Values from experiment

By experiment, one obtains for CuCo2S4 (normal cubic spinel, Fd-3m, Z = 8, powder XRD) a volume of the conventional unit cell of 851 Å³.

By experiment, one obtains for H2O2 (tetragonal, P41212, 16 atoms per cell) a volume of the conventional unit cell of 132 Å³.

By experiment, one obtains for Ba3V4O13 (C2/c, 80 atoms per cell, diffraction) a volume of the conventional unit cell of 1340 Å³.

Measurements on Ti5Ge3 (D8_8, P63/mcm, 16 atoms per cell) yield a volume of the conventional unit cell of 259 Å³.

By experiment, one obtains for ZrCo (Pm-3m, 2 atoms per cell, X-ray diffraction) a volume of the conventional unit cell of 33 Å³.

Measurements on Zn2As2O7 (C2/c, 132 atoms per cell, 240 K, diffraction) yield a volume of the conventional unit cell of 1600 Å³.

Measurements on Pr2CuO4 (I4/mmm, 14 atoms per cell, 293 K, neutron powder diffraction) yield a volume of the conventional unit cell of 192 Å³.

By experiment, one obtains for Mg2OsS6 (Fm-3m, 36 atoms per cell, diffraction) a volume of the conventional unit cell of 348 Å³.

Measurements on PuB4 (P4/mbm, 20 atoms per cell, diffraction) yield a volume of the conventional unit cell of 202 Å³.

By experiment, one obtains for VO2 (rutile, P42/mnm, Z = 2, high-temperature tetragonal phase) a volume of the conventional unit cell of 59 Å³.

By experiment, one obtains for Nd2W3O12 (C2/c, 68 atoms per cell, 293 K, diffraction) a volume of the conventional unit cell of 976 Å³.

By experiment, one obtains for HCO2 (P21/c, 16 atoms per cell, 228 K, diffraction) a volume of the conventional unit cell of 155 Å³.